Simulation summary

At the r2SCAN+rVV10 level, Hf3ZrS8 (R-3m) (at 300 K) shows a cubic anharmonic force as a percentage of the harmonic force at classical thermal displacements of 17, a 4ph percentage of the scattering rate of heat-carrying modes of 7 and a percentage contribution of tunneling to thermal conductivity of 2.

According to PET-OMat-S (machine-learned potential), Y₂In₂AlN₅ (R3̄m) has a lowest optical phonon frequency at Γ (imaginary shown as negative) of 72.50 cm⁻¹.

According to PET-OMat-S (machine-learned potential), Ti₅Co₃Al₂ (P4/mmm) has a formation energy per atom of -0.38 eV atom⁻¹.

At the HSE level, YCuSn (P6₃mc) shows a formation energy per atom of -0.73 eV atom⁻¹.

At the r²SCAN level, BaLa₃Ru (Pmmm) (remark: metallic, and in good metals electrons carry most of the heat) shows a K/G of 1.79, a longitudinal elastic wave velocity (vl) of 2.59 km/s, a speed of sound (transverse waves) of 1.47 km/s, a Debye-averaged speed of sound of 1.63 km/s, a θ_Debye of 141 K and a κph,min of 0.26 W/m-K.

According to r²SCAN, GeV4Se8 (Imm2) has a volume per atom of 21.6 Å^3/atom.

At the r2SCAN+U+rVV10 level, C4H20MnN4O18V6 (P-1) shows a calculated electronic band gap of 1.94 eV.

At the r2SCAN+rVV10 level, RaSr3Cl8 (I4/mmm) shows a me* in the ab plane of 0.48 m0 and an electron mass parallel to the c-axis of 0.49 m0.

At the r²SCAN level, BaCoSi₂ (Pmmn) shows an elastic constant C11 of 187 GPa, an elastic constant C12 of 69.7 GPa, an elastic constant C13 of 19.8 GPa, an elastic constant C22 of 145 GPa, an elastic constant C23 of 36.2 GPa and an elastic constant C33 of 126 GPa.

According to HSEsol+SOC, a neutral Hf self-interstitial in BaHfS₃ (Cmcm) (30 atoms per supercell) has a calculated widest DOS gap near the Fermi level EF of 1.086 eV and a calculated energy gap between occupied and unoccupied states of 0.050 eV.

According to HSE, Nb₂NiTe₂Se₄ (C2/m) has a calculated band gap in the presence of spin-orbit coupling of 0.00 eV.

At the r2SCAN+U level, In2CrSbO8 (Cmmm) shows an electron effective mass along [100] of 1.5 m0, an electron effective mass along the b axis of 3.2 m0 and an electron mass parallel to the c-axis of 32 m0.

According to r2SCAN+D3(BJ)-ATM, C₄H₁₂Cl₆O₄Ta₂ (P1̄) has a volume per atom of 13.5 Å^3/atom.

At the r²SCAN level, the (0001) surface of Al₂Ti₅N₃ (R3̄m) (outermost layer Ti, subsurface N and Ti) shows a work function Φ of 4.77 eV.

According to r2SCAN with hybrid band edges, a-Al₀.₉Sr₀.₁O₀.₈₈N₀.₃₈ on a GaN substrate (remark: a learned potential made the glass) has a hole injection barrier of -0.023 eV.

At the r2SCAN+rVV10 with HSE06 band edges level, a Ni(111) contact to 1L SnSe (remark: the sheet didn't stay whole; this method failed a lab check: a barrier's change between two contacts, against spectra) shows a Schottky barrier height for electrons of 0.528 eV and a Schottky barrier height for holes of 1.017 eV.

According to r2SCAN+rVV10 shifted to the HSE06 gap, C₅H₁₈CeClO₁₀ (P1̄) has a direct absorption edge (α = 1 μm⁻¹) of 4.47 eV, a calculated absorption onset relative to the band gap of 0.00 eV, a direct absorption edge (α = 10 μm⁻¹) of 9.07 eV, an α_direct at λ = 589 nm of 0.00 per μm and an ideal solar cell efficiency η (thickness L = 0.5 μm, direct absorption) of 0.0 %.

According to r²SCAN, Mn₂Pt₉Ag (P4/mmm) has a Mn 3d partial density of states at the Fermi level per eV per Mn atom of 0.24, a Pt 5d partial density of states at the Fermi level per eV per Pt atom of 0.86 and an Ag 4d partial density of states at the Fermi level per eV per Ag atom of 0.16.

In the lab, MnCoGe (Pnma) shows a saturation moment per atom of 1.287 μB (orthorhombic TiNiSi-type, literature measurement). At the SOGGA level, MnCoGe (Pnma) shows a magnetic moment per atom of 1.21 μB per atom.

At the r²SCAN level, orthorhombic MgSnN₂ shows an average on-site force constant of Mg of 169 N/m, an average on-site force constant of Sn of 367 N/m and an average on-site force constant of N of 246 N/m.

At the r2SCAN+D3(BJ)-ATM level, a neutral O vacancy (2-fold site) in pyrochlore Hg₂Sb₂O₇ (44-atom simulation cell, with respect to the elemental phases) shows an E_form of 3.56 eV.

At the HSE level, C₁₀H₈O₃ (P1̄) shows a calculated electronic band gap of 3.75 eV.

According to AM05, Sr2Zn3Ge (Pmm2) has a volume per atom of 24.5 Å^3/atom.

According to r²SCAN, Ba3SrSi2O8 (P-3m1) has a hole effective mass in the ab plane of 7.2 m0 and an effective hole mass along the crystallographic c axis of 2.5 m0.

According to r²SCAN, Sc₄Pt₃Cu (Pm) has a volume per atom of 18.4 Å^3/atom.

At the r²SCAN level, Hf₂Pd₆Au (C2/m) shows a formation energy per atom of -0.69 eV atom⁻¹.

At the SevenNet-l3i5 (machine-learned potential) level, NiCu5 (P2/m) shows a formation energy per atom of 0.01 eV atom⁻¹.

At the r²SCAN level, DyIrGe (Pnma) shows an ε″ (interband, 3 eV) of 14 and an ε″ (interband, 5 eV) of 9.4.

When U2Fe3Ge (P63/mmc) is measured, the saturation moment per atom is 0.1667 μB (2 K, magnetisation). At the r²SCAN level, Laves phase U₂Fe₃Ge shows a magnetic moment per atom of 0.33 μB per atom.

At the r2SCAN + spin-orbit coupling level, high-pressure orthorhombic FeP₄ (remark: The undoped crystal's own electrons and holes change the coefficient by 10 μV/K or more up to 10¹⁸ per cm³ at 900 K, and the second set's often at heavier doping and lower temperature too. Those values hang on the gap, and on giving electrons and holes the same relaxation time. r2SCAN usually makes a gap too narrow. HSE06 gives these bands a gap of 1.81 eV) shows an undoped thermopower at 600 K with ∇T along a of 33 μV K⁻¹, an undoped thermopower at 900 K with ∇T along a of 18 μV K⁻¹, an undoped thermopower at 600 K with ∇T along b of -37 μV K⁻¹, an undoped thermopower at 900 K with ∇T along b of -60 μV K⁻¹, a Seebeck tensor component Scc at 600 K without doping of -408 μV K⁻¹ and a Seebeck tensor component Scc at 900 K without doping of -310 μV K⁻¹.

According to r²SCAN, CaRhIn4 (Cmcm) has an average atomic basin volume of calcium from Bader analysis of 15.1 Å³, an average atomic basin volume of rhodium from Bader analysis of 22.9 Å³ and an average atomic basin volume of indium from Bader analysis of 25.3 Å³.

At the r²SCAN level, Ra₂Mn₂OSe₂F₂ (I4/mmm) shows an occupation n_2p per F atom of 5.8 and an occupied F 2p band center relative to the valence band maximum of -5.37 eV.